Calculated properties

We ran r²SCAN on tetragonal MnNiRh₂ [P4/mmm] and found that its states at the Fermi level is 0.90 per eV per atom. We ran r²SCAN on triclinic KYHP₃O₁₀ [P1̄] and found that its bulk over shear modulus is 1.58, its longitudinal sound speed is 5.19 km/s, its transverse sound speed is 3.04 km/s, its mean sound speed is 3.37 km/s, its Debye temperature is 429 K and its minimum lattice thermal conductivity is 1.1 W/(m K). When rock-salt NaI(100) on a cubic MgSe₂(100) substrate is calculated with r2SCAN+rVV10, the work of separation is 0.483 J/m², the shortest distance across is 2.84 Å and the interface dipole is -0.794 eV. When cinnabar-type mercuric telluride (-2.4% [0001] uniaxial strain) is calculated with HSE06, the calculated smallest direct gap is 1.345 eV, the median energy of the optical transitions is 3.655 eV, the energy relative to the unstrained cell is 1.644 meV/atom and the uniaxial stress, positive in tension is -0.650 GPa. Experiment gives unstrained HgTe (zincblende, F-43m) a band gap of 0.0 eV (298 K, zero-gap, direct). We ran r²SCAN on orthorhombic Pd₃CuGa [Cmcm] and found that its permittivity at 633 nm (ε1) is -7.3 and its permittivity at 633 nm (ε2) is 15. When CrVO4-type InPO4 [Cmcm] is calculated with HSE06, the volume is 12.3 Å³/atom. As measured, InPO4 (Cmcm) has a volume of 11.75 Å³/atom (diffraction). We ran r2SCAN+rVV10 on orthorhombic GaAlSe₃ [Cmc2₁] and found that its formation energy is -0.83 eV/atom. When Au7Al2Sn2 [P-1] is calculated with r²SCAN, the electrons per atom (filled shells, Sn 5p) is 2.6 and the band centre from the Fermi level (filled shells, Sn 5p) is -3.60 eV. We ran r²SCAN on cubic RhNiCuSn [F4̄3m] and found that its calculated band gap is 0.00 eV. We ran r²SCAN on hexagonal Cs₃SbF₈ [P6₃mc] and found that its quadrupole coupling size (Sb) is 24.1 MHz and its highest NQR line (Sb) is 7.24 MHz. We ran r²SCAN on rhombohedral Ca₄RuO₆ [R3̄c] (temperature: 600 K) and found that its median free path (heat carriers) is 9.0 nm, its median speed (heat carriers) is 3.4 km/s and its median lifetime (heat carriers) is 2.1 ps. When rhombohedral Ba₃YRhO₆ [R3̄c] is calculated with r²SCAN, the vibrational free energy (50 K) is 50 meV/atom, the vibrational free energy (100 K) is 47 meV/atom, the vibrational free energy (200 K) is 35 meV/atom, the vibrational free energy (298 K) is 13 meV/atom, the vibrational free energy (600 K) is -93 meV/atom and the vibrational free energy (1000 K) is -290 meV/atom. When substitutional chlorine on the oxygen site in triclinic Tl₂(IO₃)₃ [P1̄] (2i site at (0.41, 0.2, 0.41), in equilibrium with the host's decomposition products) is calculated with r2SCAN with HSE06 band edges, the formation energy with Fermi level at valence band top (charge +1) is 0.38 eV and the formation energy with Fermi level at valence band top (charge -1) is 4.39 eV. We ran r2SCAN+rVV10 shifted to the HSE06 gap on C4H12Cl4S2Sn [P21/c] and found that its onset of direct absorption at 1 per μm is 4.13 eV, its calculated onset above band gap is 0.30 eV, its onset of direct absorption at 10 per μm is 4.40 eV, its direct absorption at 589 nm is 0.00 per μm and its efficiency of an ideal solar cell 0.5 μm thick by direct absorption is 0.0 %. We ran r2SCAN+rVV10 on rhombohedral Cs₄La₃PuTe₈ [R3̄m] and found that its electron mass (in the ab plane) is 8.3 m_e. When SeO2 [P42/mbc] is calculated with PET-MAD (a learned potential that was trained on r2SCAN), at its own relaxed structure and not DFT's, the volume is 15.2 Å³/atom. In experiments on SeO2 (P42/mbc), the volume is 14.65 Å³/atom (173 K, diffraction). We ran HSE06 on HfFeIrIn [F-43m] and found that its formation energy is -0.34 eV/atom. We ran r²SCAN on tetragonal Pt₆SnBi [P4/mmm] and found that its unscreened plasma energy of free electrons is 3.09 eV, its least unscreened plasma energy over polarisations is 2.82 eV, its lowest plasmon is 21.64 eV, its sunlight absorbed by an opaque piece is 44 %, its daylight through a 10 nm film is 12 % and its width of hyperbolic range is 0.00 eV. When Mg5Ga4Bi [P4/mmm] is calculated with r²SCAN, the plasma frequency is 8.70 eV, the rms Fermi velocity is 13.2 ×10⁵ m/s, the resistivity times mean free path is 8.98 ×10⁻¹⁶ Ω m², the lowest plasma frequency is 6.89 eV, the highest plasma frequency is 9.48 eV and the resistivity times mean free path along best axis is 7.82 ×10⁻¹⁶ Ω m². We ran r²SCAN on tetragonal ScCo₂RhB [P4/mmm] and found that its plasma frequency is 2.17 eV, its rms Fermi velocity is 2.69 ×10⁵ m/s, its resistivity times mean free path is 29.5 ×10⁻¹⁶ Ω m², its lowest plasma frequency is 1.70 eV, its highest plasma frequency is 2.37 eV and its resistivity times mean free path along best axis is 25.5 ×10⁻¹⁶ Ω m². We ran r2SCAN+rVV10 on orthorhombic Gd₂Te₃ (gadolinium(III) telluride) [Pnma] and found that its magnetic moment is 0.00 μB/atom. We ran r²SCAN on tetragonal Y₂NbIr₄Si₃ [P4̄m2] and found that its resistivity times mean free path along worst axis is 46.8 ×10⁻¹⁶ Ω m². We ran PBEsol on triclinic B₆As₃PSb₂ [P1] (remark: doubtful) and found that its mean electronic relative permittivity is 10.57 and its long-wavelength refractive index (mean over directions) is 3.251. When rhombohedral Y₈Ge₃AsTe₃ [R3̄m] is calculated with r2SCAN+rVV10, the quadrupole coupling size (As) is 7.95 MHz, the highest NQR line (As) is 3.97 MHz, the field gradient Vzz (Te) is -3.11 ×10²¹ V/m² and the field gradient's asymmetry (Te) is 0.95.